{"compound": "SmCo4B4", "space_group": "P42/n, tetragonal", "method": "DFT (r2SCAN)", "remark": "4f moments left out", "fractional change in magnetic moment per fractional change in volume": 20.2, "hydrostatic bulk modulus [GPa]": 204}
{"compound": "V4FeNi5", "space_group": "P4/mmm, tetragonal", "method": "DFT (r2SCAN)", "fractional change in magnetic moment per fractional change in volume": 0.69, "hydrostatic bulk modulus [GPa]": 217}
{"compound": "Ti5Zn2Al", "space_group": "I4/mmm", "method": "DFT (r2SCAN)", "fractional change in magnetic moment per fractional change in volume": 1.56, "hydrostatic bulk modulus [GPa]": 113}
{"compound": "YNbGe", "space_group": "P4/nmm, tetragonal", "method": "DFT (r2SCAN)", "fractional change in magnetic moment per fractional change in volume": 0.04, "hydrostatic bulk modulus [GPa]": 106}
{"compound": "NbNi2Ru", "space_group": "P4/mmm", "method": "DFT (r2SCAN)", "fractional change in magnetic moment per fractional change in volume": 4.36}
{"compound": "Y2NiSi2", "space_group": "C2/m, monoclinic", "method": "DFT (r2SCAN)", "fractional change in magnetic moment per fractional change in volume": 0.07, "hydrostatic bulk modulus [GPa]": 103}
{"compound": "YFeAl", "space_group": "Amm2, orthorhombic", "method": "DFT (r2SCAN)", "fractional change in magnetic moment per fractional change in volume": 0.93, "hydrostatic bulk modulus [GPa]": 82.9}
{"compound": "Ti2MnRu", "space_group": "P4/mmm, tetragonal", "method": "DFT (r2SCAN)", "fractional change in magnetic moment per fractional change in volume": 6.47, "hydrostatic bulk modulus [GPa]": 153}
{"compound": "Hf2CrB2", "space_group": "P4/mbm, tetragonal", "method": "DFT (r2SCAN)", "fractional change in magnetic moment per fractional change in volume": 2.30, "hydrostatic bulk modulus [GPa]": 190}
{"compound": "KOs2O6", "space_group": "P-1", "method": "DFT (r2SCAN)", "fractional change in magnetic moment per fractional change in volume": -0.07, "hydrostatic bulk modulus [GPa]": 89.6, "experimental value": "KOs2O6 (Fd-3m): bulk modulus 154 GPa (295 K, synchrotron powder XRD in a diamond anvil cell to 32.5 GPa)"}
{"compound": "A15 Ta3Au", "method": "DFT (r2SCAN)", "fractional change in magnetic moment per fractional change in volume": -4.10, "hydrostatic bulk modulus [GPa]": 213}
{"compound": "Sr2Ni2Ir", "space_group": "Immm", "method": "DFT (r2SCAN)", "fractional change in magnetic moment per fractional change in volume": 12.9, "hydrostatic bulk modulus [GPa]": 54.4}
{"compound": "Ca2LaRhO6", "space_group": "P21/c", "method": "DFT (r2SCAN)", "fractional change in magnetic moment per fractional change in volume": 0.10, "hydrostatic bulk modulus [GPa]": 124}
{"compound": "CoNi", "space_group": "P-3m1, trigonal", "method": "DFT (r2SCAN)", "fractional change in magnetic moment per fractional change in volume": 0.59, "hydrostatic bulk modulus [GPa]": 217}
{"compound": "Au3O4", "space_group": "P21/c, monoclinic", "method": "DFT (r2SCAN)", "fractional change in magnetic moment per fractional change in volume": -2.63, "hydrostatic bulk modulus [GPa]": 77.8}
{"compound": "La4Ga3Sn", "space_group": "Pmm2, orthorhombic", "method": "DFT (r2SCAN)", "fractional change in magnetic moment per fractional change in volume": 0.30, "hydrostatic bulk modulus [GPa]": 53.3}
{"compound": "MnNbSe4", "space_group": "P2/m", "method": "r²SCAN+rVV10", "fractional change in magnetic moment per fractional change in volume": 0.65, "hydrostatic bulk modulus [GPa]": 30.8}
{"compound": "V2NiRh3", "space_group": "Cmmm, orthorhombic", "method": "DFT (r2SCAN)", "fractional change in magnetic moment per fractional change in volume": 4.99, "hydrostatic bulk modulus [GPa]": 244}
{"compound": "Sc2Ni2Rh4B", "space_group": "I4/mmm, tetragonal", "method": "DFT (r2SCAN)", "fractional change in magnetic moment per fractional change in volume": 1.30, "hydrostatic bulk modulus [GPa]": 197}
{"compound": "YSc5", "space_group": "Cm, monoclinic", "method": "DFT (r2SCAN)", "fractional change in magnetic moment per fractional change in volume": 0.04, "hydrostatic bulk modulus [GPa]": 53.1}
{"compound": "VPt4Zn3", "space_group": "P4/mmm, tetragonal", "method": "DFT (r2SCAN)", "fractional change in magnetic moment per fractional change in volume": 1.86, "hydrostatic bulk modulus [GPa]": 198}
{"compound": "Cu2AuF8", "space_group": "P-1, triclinic", "method": "r²SCAN+rVV10", "fractional change in magnetic moment per fractional change in volume": 0.18, "hydrostatic bulk modulus [GPa]": 40.2}
{"compound": "Mn2Rh4GaAl", "space_group": "P4/mmm, tetragonal", "method": "DFT (r2SCAN)", "fractional change in magnetic moment per fractional change in volume": 0.42, "hydrostatic bulk modulus [GPa]": 198}
{"compound": "Ti2Mn2Ir2GaSi", "space_group": "P-4m2, tetragonal", "method": "DFT (r2SCAN)", "fractional change in magnetic moment per fractional change in volume": 2.56, "hydrostatic bulk modulus [GPa]": 225}
{"compound": "FePd2", "space_group": "I4/mmm, tetragonal", "method": "DFT (r2SCAN)", "fractional change in magnetic moment per fractional change in volume": 0.19, "hydrostatic bulk modulus [GPa]": 177}
{"compound": "CoGa2Se4", "space_group": "P-3m1, trigonal", "method": "r²SCAN+rVV10", "fractional change in magnetic moment per fractional change in volume": 0.47, "hydrostatic bulk modulus [GPa]": 38.4}
{"compound": "Ba2Cr5S10", "space_group": "P-1", "method": "DFT (r2SCAN)", "fractional change in magnetic moment per fractional change in volume": 0.35}
{"compound": "Ca3Hg", "space_group": "Pnma", "method": "DFT (r2SCAN)", "fractional change in magnetic moment per fractional change in volume": -0.56, "hydrostatic bulk modulus [GPa]": 24.3}
{"compound": "Sr3BiFe2O9", "space_group": "P-3m1, trigonal", "method": "r²SCAN+U", "fractional change in magnetic moment per fractional change in volume": 0.13, "hydrostatic bulk modulus [GPa]": 151}
{"compound": "YHf2Fe9", "space_group": "R-3m", "method": "DFT (r2SCAN)", "fractional change in magnetic moment per fractional change in volume": 0.83, "hydrostatic bulk modulus [GPa]": 145}
{"compound": "CrFe5Al4", "space_group": "P4/mmm", "method": "DFT (r2SCAN)", "fractional change in magnetic moment per fractional change in volume": 1.42, "hydrostatic bulk modulus [GPa]": 138}
{"compound": "Ti2Fe2RhIrGa2", "space_group": "P-4m2, tetragonal", "method": "DFT (r2SCAN)", "fractional change in magnetic moment per fractional change in volume": 9.70, "hydrostatic bulk modulus [GPa]": 211}